Calculated properties

* tetragonal Tl2Co2Ir2ZrHf (P-4m2): PBEsol D_calc 14.98 g/cm³, average distance from each atom to its closest neighbor 2.766 Å, lattice parameter a 4.520 Å, unit-cell parameter c 6.407 Å, mean Tl-site bond distance (CN = 8) 2.770 Å
* monoclinic barium molybdate (BaMoO4) (P21/c): r²SCAN+U D_calc 4.77 g/cm³ [measured: BaMoO4 (I41/a): density 4.975 g/cm³ (298 K)]
* monoclinic iron(II,III) sulfide (Fe3S4) (C2/m): PBEsol D_calc 5.593 g/cm³, average distance from each atom to its closest neighbor 2.193 Å, lattice parameter a 10.84 Å, cell parameter along the b axis 3.273 Å, unit-cell parameter c 5.522 Å, angle β between the conventional lattice vectors a and c 116.3 ° [measured: b = 3.42 Å (X-ray diffraction, on the paper's own axes); Fe3S4 (greigite, Fd-3m): density 4 g/cm³]
* cubic TbLiCs2Cl6 (Fm-3m): r2SCAN D_calc 3.69 g/cm³, decomposition energy ΔE_d (compound minus competing phases) -19 meV per atom
* hexagonal ZrNb2TaS8 (P-6m2): r²SCAN+D3(BJ) D_calc 4.884 g/cm³, average distance from each atom to its closest neighbor 2.496 Å, lattice parameter a 3.383 Å, unit-cell parameter c 24.50 Å, mean Zr-site bond distance (CN = 6) 2.532 Å
* Ga3S4 (Pnnm): r²SCAN+rVV10 D_calc 3.39 g/cm³, decomposition energy ΔE_d (compound minus competing phases) 19 meV per atom, cohesive energy 3.84 eV/atom
* TaSn (Imm2): r2SCAN D_calc 12.20 g/cm³, decomposition energy ΔE_d (compound minus competing phases) 150 meV per atom, cohesive energy 5.51 eV/atom, total density of states (TDOS) at E_F 0.40 per eV per atom
* a-Se58Si25Sb10As7: r²SCAN+rVV10 (remark: a learned potential made the glass) material density 3.80 g/cm³
* a-Te75In14Ge11: r²SCAN+rVV10 (remark: a learned potential made the glass) material density 5.64 g/cm³
* BaGeO2(SO4) (P-1): r2SCAN D_calc 4.24 g/cm³, decomposition energy ΔE_d (compound minus competing phases) 79 meV per atom, cohesive energy 5.04 eV/atom
* Tc3N (P6322): r2SCAN D_calc 10.44 g/cm³, decomposition energy ΔE_d (compound minus competing phases) 216 meV per atom, cohesive energy 5.87 eV/atom, total density of states (TDOS) at E_F 0.86 per eV per atom
* GdNi2Pd2In (Imm2): PBEsol D_calc 10.50 g/cm³, average distance from each atom to its closest neighbor 2.652 Å, lattice parameter a 4.998 Å, cell parameter along the b axis 5.316 Å, unit-cell parameter c 7.171 Å, mean bond length at the Ni site for 6-fold coordination 2.538 Å
* a-Si0.55Y0.31Al0.14O1.06N0.48: a learned potential mass density ρ_m 3.579 g/cm³, atomic number density ρ_0 77.628 atoms/nm³, average cation coordination number 4.806
* Mn3SiC (R-3m): r2SCAN D_calc 5.61 g/cm³, decomposition energy ΔE_d (compound minus competing phases) 145 meV per atom, cohesive energy 4.48 eV/atom, total density of states (TDOS) at E_F 0.73 per eV per atom
* orthorhombic cobalt digermanide (CoGe2) (Cmce): r2SCAN D_calc 8.00 g/cm³, decomposition energy ΔE_d (compound minus competing phases) 60 meV per atom, cohesive energy 4.17 eV/atom, total density of states (TDOS) at E_F 0.33 per eV per atom [measured: CoGe2 (face-centered orthorhombic): density 7.5 g/cm³]
* MgZr8 (I4/mmm): PBEsol D_calc 6.29 g/cm³, decomposition energy ΔE_d (compound minus competing phases) 33 meV per atom, total density of states (TDOS) at E_F 1.13 per eV per atom